Simulation summary

With DFT (r2SCAN), we obtain for hexagonal Al1 N3 Y4 [P6<sub>3</sub>/mmc, no. 194] a modulus of elasticity in shear of 83 GPa and a modulus of elasticity in tension of 202 GPa.
With DFT (r2SCAN), we obtain for orthorhombic Al1 Fe3 Ti2 [Cmcm, no. 63] a modulus of elasticity in shear of 89 GPa and a modulus of elasticity in tension of 218 GPa.
With DFT (r2SCAN), we obtain for tetragonal Co5 Ga1 Mn4 [P4/mmm, no. 123] a modulus of elasticity in shear of 111 GPa and a modulus of elasticity in tension of 279 GPa.
With DFT (r2SCAN), we obtain for MgZrIrPt [I-4m2] a modulus of elasticity in shear of 77.1 GPa, a modulus of elasticity in tension of 202 GPa, a Poisson's ratio of 0.31, a ρ of 12.5 g/cm^3, an inverse volume compressibility of 179 GPa and an elastic anisotropy (universal index) of 0.43.
With DFT (r2SCAN), we obtain for tetragonal Cu1 Pt3 Sc2 Si4 [P-4m2, no. 115] a modulus of elasticity in shear of 48.4 GPa, a modulus of elasticity in tension of 132 GPa, a Poisson's ratio of 0.36, a ρ of 8.91 g/cm^3, an inverse volume compressibility of 157 GPa and an elastic anisotropy (universal index) of 0.42.
With DFT (r2SCAN), we obtain for tetragonal Au1 Pd2 Y1 [P4/mmm, no. 123] a modulus of elasticity in shear of 49.8 GPa, a modulus of elasticity in tension of 133 GPa, a Poisson's ratio of 0.34, a ρ of 11.6 g/cm^3, an inverse volume compressibility of 136 GPa and an elastic anisotropy (universal index) of 0.33.
With DFT (r2SCAN), we obtain for tetragonal N4 Ni1 Sc4 [I4/mmm, no. 139] a modulus of elasticity in shear of 133 GPa and a modulus of elasticity in tension of 327 GPa.
With DFT (r2SCAN), we obtain for Sc3Fe2Ge4 [P-1] a modulus of elasticity in shear of 58.2 GPa, a modulus of elasticity in tension of 146 GPa, a Poisson's ratio of 0.25, a ρ of 5.77 g/cm^3, an inverse volume compressibility of 97.9 GPa and an elastic anisotropy (universal index) of 0.95.
Calculations on cubic Ag1 O12 Sr4 Ti3 [Im-3m, no. 229] with DFT (r2SCAN) yield a modulus of elasticity in shear of 90.3 GPa, a modulus of elasticity in tension of 230 GPa, a Poisson's ratio of 0.28, a ρ of 5.40 g/cm^3, an inverse volume compressibility of 172 GPa and an elastic anisotropy (universal index) of 0.05.
Calculations on tetragonal As1 Ba5 Ge2 [I4/mcm, no. 140] with DFT (r2SCAN) yield a modulus of elasticity in shear of 16.7 GPa, a modulus of elasticity in tension of 41.8 GPa, a Poisson's ratio of 0.25, a ρ of 5.05 g/cm^3, an inverse volume compressibility of 27.9 GPa and an elastic anisotropy (universal index) of 0.28.
Calculations on monoclinic C3 Er2 Mo2 [C2/m, no. 12] with DFT (r2SCAN) yield a modulus of elasticity in shear of 88.7 GPa, a modulus of elasticity in tension of 227 GPa, a Poisson's ratio of 0.28, a ρ of 9.22 g/cm^3, an inverse volume compressibility of 171 GPa and an elastic anisotropy (universal index) of 0.23.
With DFT (r2SCAN), we obtain for tetragonal La2 Mn1 O2 P2 Ru1 [P-4m2, no. 115] a modulus of elasticity in shear of 53 GPa and a modulus of elasticity in tension of 135 GPa.
With DFT (r2SCAN), we obtain for tetragonal Ga1 Pt9 Sn2 [P4/mmm, no. 123] a modulus of elasticity in shear of 71.4 GPa, a modulus of elasticity in tension of 194 GPa, a Poisson's ratio of 0.36, a ρ of 18 g/cm^3, an inverse volume compressibility of 228 GPa and an elastic anisotropy (universal index) of 0.13.
With DFT (r2SCAN), we obtain for tetragonal Ge1 La2 Ni4 P3 [P-4m2, no. 115] a modulus of elasticity in shear of 70.9 GPa, a modulus of elasticity in tension of 181 GPa, a Poisson's ratio of 0.28, a ρ of 7.16 g/cm^3, an inverse volume compressibility of 136 GPa and an elastic anisotropy (universal index) of 0.33.
Calculations on CsCl-type GdAl [Pm-3m, no. 221] with DFT (r2SCAN) yield a modulus of elasticity in shear of 35.0 GPa, a modulus of elasticity in tension of 88.5 GPa, a Poisson's ratio of 0.26, a ρ of 6.37 g/cm^3, an inverse volume compressibility of 62.5 GPa and an elastic anisotropy (universal index) of 4.0. Measurements on GdAl (Pm-3m) find a density of 5.937 g/cm³ (cubic, X-ray density).
Calculations on monoclinic Bi1 Cd1 I1 Se2 [C2/m, no. 12] with r2SCAN+rVV10 yield a modulus of elasticity in shear of 18.2 GPa, a modulus of elasticity in tension of 46.9 GPa, a Poisson's ratio of 0.29, a ρ of 6.91 g/cm^3, an inverse volume compressibility of 36.4 GPa and an elastic anisotropy (universal index) of 0.48.
With DFT (r2SCAN), we obtain for Zn2InPN4 [Pmn21] a modulus of elasticity in shear of 88.9 GPa, a modulus of elasticity in tension of 229 GPa, a Poisson's ratio of 0.29, a ρ of 6.00 g/cm^3, an inverse volume compressibility of 180 GPa and an elastic anisotropy (universal index) of 0.19.
Calculations on orthorhombic H2 O3 Se1 [P2<sub>1</sub>2<sub>1</sub>2<sub>1</sub>, no. 19] with r2SCAN+rVV10 yield a modulus of elasticity in shear of 13.6 GPa, a modulus of elasticity in tension of 34.1 GPa, a Poisson's ratio of 0.26, a ρ of 3.27 g/cm^3, an inverse volume compressibility of 21.9 GPa and an elastic anisotropy (universal index) of 1.2. Measurements on it find a density of 3.004 g/cm³ (given as specific gravity).
With DFT (r2SCAN), we obtain for Sr2Ir3PdGe4 [P-4m2] a modulus of elasticity in shear of 27.5 GPa, a modulus of elasticity in tension of 77.0 GPa, a Poisson's ratio of 0.40, a ρ of 10 g/cm^3, an inverse volume compressibility of 125 GPa and an elastic anisotropy (universal index) of 2.5.
Calculations on cubic S1 Sn1 [P2<sub>1</sub>3, no. 198] with r2SCAN+rVV10 yield a modulus of elasticity in shear of 19 GPa and a modulus of elasticity in tension of 45 GPa. As measured, S1 Sn1 (Pnma) has a shear modulus of 23.1 GPa (at room temperature, from the speeds of sound, on a sintered polycrystal) and a Young's modulus of 39.6 GPa (ultrasonic pulse echo).
With DFT (r2SCAN), we obtain for tetragonal Al3 Sc12 Y1 [P4/mmm, no. 123] a modulus of elasticity in shear of 38.0 GPa, a modulus of elasticity in tension of 94.3 GPa, a Poisson's ratio of 0.24, a ρ of 3.18 g/cm^3, an inverse volume compressibility of 60.2 GPa and an elastic anisotropy (universal index) of 0.55.
With r2SCAN+U, we obtain for tetragonal Ca3 Co1 O12 Se4 [I4<sub>1</sub>/a, no. 88] a modulus of elasticity in shear of 14.9 GPa, a modulus of elasticity in tension of 40.8 GPa, a Poisson's ratio of 0.37, a ρ of 3.51 g/cm^3, an inverse volume compressibility of 51.1 GPa and an elastic anisotropy (universal index) of 0.95.
With DFT (r2SCAN), we obtain for trigonal Co1 Ir2 [P-3m1, no. 164] a modulus of elasticity in shear of 178 GPa, a modulus of elasticity in tension of 449 GPa, a Poisson's ratio of 0.26, a ρ of 18.5 g/cm^3, an inverse volume compressibility of 312 GPa and an elastic anisotropy (universal index) of 0.58.
Calculations on CeMnNi4 [F-43m] with DFT (r2SCAN) yield a modulus of elasticity in shear of 63.5 GPa, a modulus of elasticity in tension of 166 GPa, a Poisson's ratio of 0.31, a ρ of 8.64 g/cm^3, an inverse volume compressibility of 146 GPa and an elastic anisotropy (universal index) of 0.22.
With DFT (r2SCAN), we obtain for orthorhombic Pt1 Rh5 Sc6 [Cmmm, no. 65] a modulus of elasticity in shear of 46.3 GPa, a modulus of elasticity in tension of 126 GPa, a Poisson's ratio of 0.36, a ρ of 8.10 g/cm^3, an inverse volume compressibility of 150 GPa and an elastic anisotropy (universal index) of 0.41.
Calculations on LaScSn [I4/mmm] with DFT (r2SCAN) yield a modulus of elasticity in shear of 36.7 GPa, a modulus of elasticity in tension of 91.2 GPa, a Poisson's ratio of 0.24, a ρ of 5.64 g/cm^3, an inverse volume compressibility of 58.9 GPa and an elastic anisotropy (universal index) of 0.37.
Calculations on BeInAlSiN4 [Pc] with DFT (r2SCAN) yield a modulus of elasticity in shear of 120 GPa and a modulus of elasticity in tension of 299 GPa.
With r2SCAN+rVV10, we obtain for tetragonal Ge1 Mn6 Po4 [P4/n, no. 85] a modulus of elasticity in shear of 17 GPa and a modulus of elasticity in tension of 42 GPa.
With DFT (r2SCAN), we obtain for tetragonal Cu1 Mg1 O2 [I4<sub>1</sub>/amd, no. 141] a modulus of elasticity in shear of 87.5 GPa, a modulus of elasticity in tension of 221 GPa, a Poisson's ratio of 0.26, a ρ of 5.12 g/cm^3, an inverse volume compressibility of 139 GPa and an elastic anisotropy (universal index) of 0.94.
Calculations on orthorhombic Al1 Ba2 Te5 Y1 [Cmc2<sub>1</sub>, no. 36] with r2SCAN+rVV10 yield a modulus of elasticity in shear of 17.2 GPa, a modulus of elasticity in tension of 44.0 GPa, a Poisson's ratio of 0.28, a ρ of 5.35 g/cm^3, an inverse volume compressibility of 31.9 GPa and an elastic anisotropy (universal index) of 1.0.
Calculations on orthorhombic Cu1 Sc1 [Pnma, no. 62] with DFT (r2SCAN) yield a modulus of elasticity in shear of 30.3 GPa, a modulus of elasticity in tension of 81.8 GPa, a Poisson's ratio of 0.35, a ρ of 5.11 g/cm^3, an inverse volume compressibility of 89.1 GPa and an elastic anisotropy (universal index) of 0.56.
Calculations on hexagonal S1 V1 [P-6m2, no. 187] with DFT (r2SCAN) yield a modulus of elasticity in shear of 122 GPa, a modulus of elasticity in tension of 280 GPa, a Poisson's ratio of 0.15, a ρ of 5.19 g/cm^3, an inverse volume compressibility of 132 GPa and an elastic anisotropy (universal index) of 0.10. In the lab, S1 V1 (phase not stated) shows a density of 4.89 g/cm³.